Calculated properties

optPBE-vdW gives Sr2ZrPd3Sb4 in P-4m2, #115 a ΔEf of -0.76 eV per atom.
r2SCAN predicts that A15 V3Ga in Pm-3n has a min. optical phonon freq. at Γ (imag. as negative) of 98.99 cm⁻¹.
r2SCAN gives Sr8NiAu2 in C2/m, #12 a principal EFG component Vzz at the Ni site of -1.64 ×10²¹ V/m², a Ni NQCC (absolute value) of 6.44 MHz and a highest pure quadrupole resonance frequency of nickel of 3.28 MHz.
PBEsol gives PdAl2 in Fm-3m, #225 a density of states within about 0.2 eV of the Fermi energy of 0.385 states/eV per atom and a mean carrier speed at the Fermi energy of 10.59 10⁵ m/s.
r²SCAN+rVV10 gives C10H12Cl4MnN2 in P-1, #2 an energy above the convex hull of 176 meV atom⁻¹, an E_coh per atom of 4.59 eV per atom and a mass per unit volume of 1.65 g/cm3.
r2SCAN predicts that RhAsP in P21/c has a Bader partial charge averaged over Rh sites of -0.06 e, a Bader partial charge averaged over As sites of 0.15 e and a Bader partial charge averaged over P sites of -0.09 e.
AM05 predicts that Eu3S4 in I-43d, #220 has a cell volume per atom of 21.3 Å³/atom. Measurements on it find a volume of 22.14 Å³/atom (diffraction).
HSE06 predicts that C24H16HgMn2N4S6Sb2 in P-1, #2 has a theoretical VBM–CBM gap of 2.01 eV.
r2SCAN gives SrAl4 in I4/mmm, #139 a vibrational Helmholtz energy A_vib at 50 K of 38 meV atom⁻¹, a vibrational Helmholtz energy A_vib at 100 K of 35 meV atom⁻¹, a vibrational Helmholtz energy A_vib at 200 K of 20 meV atom⁻¹, a vibrational Helmholtz energy A_vib at 298 K of -6 meV atom⁻¹, a vibrational Helmholtz energy A_vib at 600 K of -126 meV atom⁻¹ and a vibrational Helmholtz energy A_vib at 1000 K of -344 meV atom⁻¹.
r2SCAN gives TiNiAs in P-62m, #189 a mean Bader atomic volume of titanium of 10.3 Å³, a mean Bader atomic volume of nickel of 12.4 Å³ and a mean Bader atomic volume of arsenic of 18.5 Å³.
r²SCAN+U gives SrNi2V2O8 in R-3, #148 a B0 of 85 GPa.
r2SCAN predicts that MgNi2Si2(100) surface in I4/mmm, #139 (11.4 Å slab) has an average nearest-neighbor distance of 2.355 Å, a film thickness (nucleus to nucleus) of 9.908 Å and a shortest interatomic distance d_min of 2.213 Å.